Computed values

| compound | symmetry | functional | remark | result | experiment |
|---|---|---|---|---|---|
| Lu2Si2O7 | C2/m | r²SCAN | - | directionally averaged linear coefficient of thermal expansion (CTE) at 300 K 1.284 ppm/K; Grüneisen γ(300 K) 0.271; CP(T = 300 K) 187.4 J/(mol K); S at 298.15 K 191.1 J/(mol K) | linear thermal expansion coefficient 5.4 10⁻⁶/K (polycrystal, 295 to 1523 K, dilatometry up to 1250 °C) |
| PdSnF6 | P-31c | r²SCAN | - | 50 K vibrational entropy 19.2 J/(mol K); 100 K vibrational entropy 61.6 J/(mol K); 200 K vibrational entropy 141.6 J/(mol K); 298 K vibrational entropy 203.2 J/(mol K); 600 K vibrational entropy 330.4 J/(mol K); 1000 K vibrational entropy 428.8 J/(mol K) | - |
| amorphous Ta31Ti31Bi17Te21 oxide | - | r2SCAN+rVV10 | a learned potential made the glass | lattice vibrational entropy at 300 K 2.59 k_B per atom; zero-point energy 67.3 meV atom⁻¹ | - |
| Ir3PtB3 | R-3 | r²SCAN | - | energy above the ground-state hull 93 meV atom⁻¹; atomization energy per atom 6.70 eV/atom; DOS(EF) 0.26 per eV per atom; γ_band 4.34 mJ/(mol K²); ρ 15.41 g/cc; heat of formation with spin-orbit effects included -0.153 eV/atom | - |